Simulation summary

compound, space group, system, method, remark, result, observed
Rb2LiGaBr6, Fm-3m, -, r2SCAN+rVV10, -, ρ 4.21 g/cm^3; ΔE vs. competing phases 61 meV atom⁻¹; cohesive energy per atom 3.03 eV/atom, -
MoSSe, P63mc, "sheet, 2 layers", PBE+D3(BJ), -, cleavage energy 0.61 J m⁻², -
TiFeH6, F-43m, -, DFT (PBE), -, ρ 3.51 g/cm^3; ΔE vs. competing phases 42 meV atom⁻¹; cohesive energy per atom 3.12 eV/atom, -
rutile TiO2, P42/mnm, +2% uniaxial strain along [100], DFT (PBEsol), -, average ε_∞ 7.941; mean long-wavelength refractive index 2.818, "unstrained TiO2 (rutile, P42/mnm): electronic permittivity = 7.33 (low temperature), refractive index = 2.7 (pigment)"
Li3Zn2Sn4, P6_3/mmc, -, DFT (PBE), -, enthalpy of formation -0.26 eV/atom, -
Y2CF2, R-3m, -, r2SCAN+rVV10, -, ρ 4.83 g/cm^3; ΔE vs. competing phases 90 meV atom⁻¹; cohesive energy per atom 6.29 eV/atom, -
Au2AgSn, P-6m2, -, DFT-LDA, -, N(E) within ~0.2 eV of E_F 0.478 states/eV per atom; ⟨v_F⟩ 7.866 10⁵ m/s, -
KPdH2, P4/mmm, -, r2SCAN+rVV10, -, highest Drude plasma frequency along any direction 6.23 eV; range of the plasma energy ħω_p over all directions (highest minus lowest) 4.66 eV, -
NpGa6, I4/mcm, -, r2SCAN meta-GGA, -, maximum local moment m_max 3.79 μB; magnetization 0.00 T; magnitude of the spin polarisation P at the Fermi energy 0.0 %; ferromagnetic stabilization energy relative to the lowest competing magnetic order -23 meV per magnetic atom, -
Li2AgSn2, I4_1/amd, -, r2SCAN meta-GGA, -, spectral width of the hyperbolic region 0.00 eV; chroma √(a*² + b*²) 14; CIE 1976 lightness (L*) 65; colour coordinate a* 8; yellowness (b*) -11; lowest plasma energy ħω_p over all polarisations 3.84 eV, -
Li2MgSi, P6_3mc, -, r2SCAN meta-GGA, -, enthalpy of formation -0.28 eV/atom, -
SrHgI, P4/nmm, -, "r2SCAN+rVV10, for the best-conducting or the mean polarisation", -, lowest plasmon energy for the electric field along the most conductive direction or averaged over directions 1.34 eV, -
PbZnF6, R-3, (01-12) facet, r2SCAN meta-GGA, -, ΔE_ads(CO) with the XC functional of this run -0.41 eV, -
FeOBr, Pmmn, -, r2SCAN+rVV10, -, enthalpy of formation -1.25 eV/atom, -
W2IrN, P-6m2, -, r2SCAN meta-GGA, -, enthalpy of formation -0.35 eV/atom, -
InBr, Cmcm, -, HSE06 hybrid DFT, -, computed minimum direct band gap 1.87 eV, "smallest direct gap = 2.33 eV (2 K, polarised reflection)"
alpha-Hf, -, +4.5% shear strain between [0001] and [11-20], PBE+SOC, -, N(E) within ~0.2 eV of E_F 0.824 states/eV per atom; ⟨v_F⟩ 3.662 10⁵ m/s, -
O3-NaCoO2, R-3m, -, PET-OMAD-S (machine-learned potential), -, volume 9.3 Å^3/atom, -
CuBeP, P4/nmm, -, r2SCAN meta-GGA, -, ρ 4.58 g/cm^3, -
Rb2NaGdCl6, P2_1/c, -, r2SCAN+rVV10, -, volume 29.2 Å^3/atom, -
ScInAlN3, P3m1, -, r2SCAN+rVV10, -, m_e* 0.57 mₑ, -
InSnSeCl, Pmn21, -, rev-vdW-DF2, -, computed minimum direct band gap 0.97 eV, -
SrCa3O4, Cmmm, -, r2SCAN+rVV10, -, magnetization M 0.00 μB per atom, -
BAsO3, Cc, -, r2SCAN meta-GGA, without LO-TO splitting, highest Γ-point phonon frequency 1362 cm⁻¹, -